Simulation summary

| crystal | space group | system | lab value | functional | volume [Å³ per atom] |
|---|---|---|---|---|---|
| Cd2PdRhLi4 | P-4m2, #115 | - | - | r2SCAN | 16 |
| Rh2SiSe5 | Cm, #8 | - | - | r2SCAN+rVV10 | 21 |
| Mo6NdS8 | R-3, #148 | - | - | r2SCAN+rVV10 | 18 |
| WSrCa2O6 | C2/m, #12 | - | - | Hartree-Fock | 14 |
| ZrHf3Sc2C3N3 | P3m1, #156 | - | - | r2SCAN | 12 |
| Au3Hf2Mg | P4/mmm, #123 | at 10 GPa | - | HSE06 | 18 |
| PrAgCd | Pnma | no spin | - | r2SCAN | 25 |
| AlLiSiTe4 | I-4, #82 | - | - | r2SCAN+rVV10 | 31 |
| ZrTiZn | I4mm | - | - | r2SCAN | 18 |
| NbAlLu2O7 | Cm, #8 | - | - | PBEsol | 14 |
| MgLa2Ca | P4mm, #99 | - | - | r2SCAN | 35 |
| Ga2Mn3CrHf6N2 | Imma, #74 | - | - | r2SCAN | 15 |
| B19 PtV | Pmma, #51 | uniaxial strain ε = +3% along [001] | unstrained PtV (P4/mmm): volume = 14.08 Å³/atom (diffraction) | MEAM (force field) | 14 |
| Zn3CdSe3Te | P3m1, #156 | - | - | PET-MAD-S 1.6 (machine-learned potential) | 26 |
| PtCu5Cl12 | C2/m, #12 | - | - | r2SCAN+U+rVV10 | 21 |
| Ga3In5As5Sb3 | R3m, #160 | under biaxial strain of +2.4% in the (0001) plane | - | PBEsol | 29 |